Calculated properties

PtSeS (space group R3̄m) was studied in r2SCAN+rVV10 shifted to the HSE06 gap, where its calculated onset above band gap equals 0.42 eV, its onset of direct absorption at 10 per μm equals 1.95 eV, its direct absorption at 589 nm equals 30 per μm and its efficiency of an ideal solar cell 0.5 μm thick by direct absorption equals 20.5 %.
AgMnTe₂ (space group P2₁/m) was studied in r2SCAN+rVV10, where its plasma frequency equals 2.37 eV, its rms Fermi velocity equals 3.72 ×10⁵ m/s, its resistivity times mean free path equals 35.0 ×10⁻¹⁶ Ω m², its lowest plasma frequency equals 2.11 eV, its highest plasma frequency equals 2.58 eV and its resistivity times mean free path along best axis equals 30.3 ×10⁻¹⁶ Ω m².
Within PBEsol, the (001) facet of Ti₂GeO₆ (space group P4₂/mnm) (t_film = 8.8 Å) is found to have a surface electron affinity of 4.9 eV.
HfTi3N (space group Pmn21) was studied in r2SCAN, where its bulk modulus equals 143 GPa.
Within r2SCAN, the (100) facet of Fe₇Co (space group Im3̄m) is found to have a surface energy of 2.5 J/m2.
tantalum(III) chloride (space group P6̄2m) was studied in r2SCAN+rVV10, where its volume equals 24 Å³/atom. When TaCl3 (Fd-3m) is measured, the volume is 41.17 Å³/atom (diffraction).
BaRh₄S₈ (space group C2/m) was studied in r2SCAN, where its gap slope with pressure equals 11.0 meV/GPa, its calculated gap slope with log volume equals -1.18 eV, its calculated least direct gap slope with log volume equals -0.72 eV and its hydrostatic bulk modulus equals 107 GPa.
Cu₂ReO₅ (space group P1̄) was studied in r2SCAN, where its mean surface energy of the equilibrium shape equals 0.28 J/m², its share of the equilibrium shape on its main form of face equals 26 %, its elongation of the equilibrium shape equals 1.35, its sphericity of the equilibrium shape equals 0.89 and its formation energy of a 5 nm particle equals -1.170 eV per atom.
Within r2SCAN, MnFeB2 (space group Pmn21) is found to have an energy of formation of -0.4 eV/atom.
Within r2SCAN, CsH2PO4 (space group P21/m) is found to have a hole mass (along b) of 2.7 m_e and a hole mass (along a) of 12 m_e.
Within PBEsol, TiPtAg (space group I4mm) (with the lattice vectors of TiNiAg) is found to have a lowest optical phonon at the zone centre (negative if imaginary) of 167.9 cm⁻¹.
sodium tetrachlorozincate (space group Pnma) was studied in r2SCAN, where its electron Frohlich coupling equals 2.82, its electron polaron binding equals 89 meV, its electron polaron mass equals 0.83 m_e, its hole Frohlich coupling equals 6.70 and its mean longitudinal polar phonon equals 30 meV.
Within r2SCAN, AcIrBeN (space group P4/nmm) is found to have an interband ε2 (3 eV) of 7.7 and an interband ε2 (5 eV) of 4.8.
CsPbAsCl₆ (space group P312) was studied in r2SCAN+rVV10, where its distance to the next valence band equals 0.13 eV.
Within r2SCAN+rVV10, P63/mmc Tb(0001) on P-1 In4Sn3O12(01-1) is found to have a shortest distance across of 2.12 Å and an interface dipole of -1.64 eV.
Within PBEsol, Na₂Ba₆PN (space group P3̄m1) is found to have a density of states within about 0.4 eV of the Fermi level of 0.973 states/eV per atom and an energy of mixing from NaBa3N and NaBa3P in the P63/mmc structure of 26.26 meV/atom.
The neutral Li vacancy (V_{Li}) (site 1 of 2) in Li₂TlAlSe₄ (space group I4̄) (32-atom supercell, elemental reference states) was studied in r2SCAN, where its defect formation energy equals 3.7 eV.
ZnMnO₃ (space group R3c) was studied in r2SCAN, where its bulk modulus equals 221 GPa.
the In₀.₂₅Al₀.₁₈₇₅Ga₀.₅₆₂₅As–AlAsSb (Sb content 25%) heterointerface, (001) orientation, at the in-plane lattice constant of GaAs was studied in HSE06 + SOC, where its electron barrier from the first layer into the second equals 0.0784 eV, its hole barrier from the first layer into the second equals 0.0629 eV, its calculated first layer's gap equals 1.26 eV and its calculated second layer's gap equals 1.41 eV.
Within HSE06, CsPaH₂Br₈ (space group P1̄) is found to have a calculated band gap of 3.4 eV.
Within PBEsol, In₇Zn₂ (space group P3̄1m) is found to have a lowest optical phonon at the zone centre (negative if imaginary) of -25.72 cm⁻¹.
Mn₂Ni₃Zn (space group P4/mmm) was studied in r2SCAN, where its volume equals 12 Å³/atom.
Within r2SCAN+rVV10, amorphous Nb₀.₇₄Te₀.₂₆O₂.₃₇ (remark: a learned potential made the glass) is found to have a density of 4.559 g/cm³, a Young's modulus of 61.914 GPa, a mean coordination of the cations of 5.101, a mean bond length of 1.954 Å and a formation energy of -2.439 eV/atom.
ScHfRu2 (space group P4/mmm) was studied in r2SCAN, where its field gradient Vzz (Sc) equals 0.30 ×10²¹ V/m², its field gradient's asymmetry (Sc) equals 0.00, its quadrupole coupling size (Sc) equals 1.59 MHz, its highest NQR line (Sc) equals 0.341 MHz, its field gradient Vzz (Hf) equals -2.84 ×10²¹ V/m² and its field gradient's asymmetry (Hf) equals 0.00.
Within PET-OMat-S (machine-learned potential), Hf₄InGeN₂ (space group P6̄m2) is found to have a lowest optical phonon at the zone centre (negative if imaginary) of 53.68 cm⁻¹.
Free holes in Ca₃SnF₂ (space group Cmcm) was studied in HSE06 + SOC, where its Seebeck coefficient at 900 K (doping 1e+18 per cm³) equals 715 μV/K, its Seebeck coefficient at 900 K (doping 1e+19 per cm³) equals 534 μV/K, its Seebeck coefficient at 900 K (doping 1e+20 per cm³) equals 338 μV/K and its Seebeck coefficient at 900 K (doping 1e+21 per cm³) equals 157 μV/K.
BiAsSe3 (space group R3m) (at 2 GPa) was studied in MACE-MPA-0+D3(BJ) (machine-learned potential) (remark: without LO-TO splitting), where its top optical phonon equals 234 cm-1.
Within r2SCAN with HSE06 band edges, V on Mg's site in La3MgAlS7 (space group P63) (in the growth that favours it most) (remark: further charges may be stable) is found to have a formation energy with Fermi level in mid gap of 0.11 eV.
Within r2SCAN, thorium titanate (space group C2/c) (at 600 kelvin) is found to have a frequency below which heat is carried (50%) of 57 cm-1 and a frequency below which heat is carried (90%) of 291 cm-1.
Ba₂CaAl₂P₄ (space group C2/m) was studied in r2SCAN+rVV10, where its mean phonon frequency (Ba) equals 82 cm-1, its mean phonon frequency (Ca) equals 187 cm-1, its mean phonon frequency (Al) equals 284 cm-1 and its mean phonon frequency (P) equals 244 cm-1.
DyCo(CN)₆·4H₂O (space group Cmcm) was studied in r2SCAN+rVV10, where its mean Bader charge (Dy) equals 2.32 e, its mean Bader charge (Co) equals 1.01 e, its mean Bader charge (C) equals 0.92 e, its mean Bader charge (O) equals -1.25 e, its mean Bader charge (N) equals -1.49 e and its mean Bader charge (H) equals 0.63 e.
HfCoAl (space group P-62m) was studied in r2SCAN, where its states at the Fermi level equals 0.58 per eV per atom.